Calculated properties

Al5Bi3O12 [Ia-3d, No. 230], bismuth self-interstitial (Bi_i)
functional: r²SCAN with HSE06 band edges
E_ZPL (hole capture, initial charge +1): 2.43 eV
Franck–Condon shift for hole capture at charge +1: 1.81 eV

Ru4ScTa3 [Pmmm, No. 47]
functional: r2SCAN meta-GGA
magnetization M: 0.1 μB per atom

Mo2RuSe4 [P-1, No. 2], selenium-site vacancy (V_Se), most favourable growth environment for this defect, position 2i, (x, y, z) = (0.28, 0.79, 0.78)
functional: r²SCAN with HSE06 band edges
defect formation energy at mid-gap: 1.69 eV

H2NaO8P2V [C2/c, No. 15]
functional: r²SCAN+U
slope of E_g versus pressure: 4.1 meV/GPa
computed V(dE_g/dV): -0.20 eV
computed change in the smallest direct energy gap per unit volumetric strain: -0.26 eV
d ln M/d ln V: 0.04
hydrostatic bulk modulus: 49.6 GPa

Ca2O6VW [C2/m, No. 12]
functional: r²SCAN+U
ΔE_hull: 21 meV per atom
ρ_calc: 5.82 g/cm³

V(C4O4)(OH)·3H2O [P-1, No. 2]
functional: r²SCAN+U+rVV10
V_zz(V): -6.75 ×10²¹ V/m²
vanadium electric field gradient (EFG) asymmetry parameter: 0.98
magnitude of the V quadrupole coupling constant: 8.49 MHz
highest nuclear quadrupole resonance frequency of vanadium: 1.63 MHz

FNSi2Sr6 [Fm-3m, No. 225], n-type conduction
functional: HSE06+SOC
maximum power factor divided by relaxation time at 900 K with a Seebeck coefficient magnitude of at least 100 μV/K: 20 ×10¹⁰ W/(m K² s)

(031) InIr2Mg2RhY3 surface [Amm2, No. 38], top layer a half layer of Mg, then MgIn
functional: r2SCAN meta-GGA
WF: 3.7 eV

WIr contact to Ge(111)
functional: r2SCAN meta-GGA
interfacial energy γ: 0.83 J m-2

GeKO4Tl [P2_1/m, No. 11]
functional: r2SCAN meta-GGA
number of electrons in occupied 3p states per K atom: 6.0
DOS-weighted average of E − E_VBM over occupied K 3p states: -11.42 eV
number of electrons in occupied 6s states per Tl atom: 0.8
DOS-weighted average of E − E_VBM over occupied Tl 6s states: -5.04 eV
number of electrons in occupied 6p states per Tl atom: 0.7
DOS-weighted average of E − E_VBM over occupied Tl 6p states: -2.66 eV

CaMn2O5 [Pmmn, No. 59], at the lattice parameters of CaV2O5
functional: PBEsol+DMFT
maximum long-time d-shell magnetic moment in the paramagnetic phase: 2.850 μB
instantaneous d-shell moment (maximum over sites): 3.071 μB

BiSbTe6Y2 [Pm, No. 6]
functional: DFT (PBEsol)
minimum optical phonon frequency ω_min at the Γ point (imaginary modes negative): 34.84 cm-1

Cs2MgSn3Se8 [P212121]
functional: revPBE
remark: it relaxed far from the starting structure
lattice parameter a: 8.216 Å
lattice parameter b: 15.083 Å
cell parameter along the c axis: 19.292 Å
experiment: a = 7.905, b = 12.766, c = 18.474 Å (293 K, diffraction, on the paper's own axes)

Sc2S3 (scandium(III) sulfide) [Pnma, No. 62], absolute temperature 300 K
functional: r2SCAN meta-GGA
median mean free path of heat carriers: 8.8 nm
median group speed of heat-conducting phonon modes: 2.9 km/s
median phonon scattering time for heat-carrying modes: 2.8 ps

FeAs2O7 [C2]
functional: r²SCAN+U
formation energy from the elements: -1.3 eV atom⁻¹

CsO3Sb [R-3, No. 148]
functional: r²SCAN+rVV10
V_zz(Cs): -5.72 ×10²¹ V/m²
cesium electric field gradient (EFG) asymmetry parameter: 0.00
magnitude of the Cs quadrupole coupling constant: 0.475 MHz
highest nuclear quadrupole resonance frequency of cesium: 0.102 MHz
V_zz(Sb): 1.32 ×10²¹ V/m²
antimony electric field gradient (EFG) asymmetry parameter: 0.00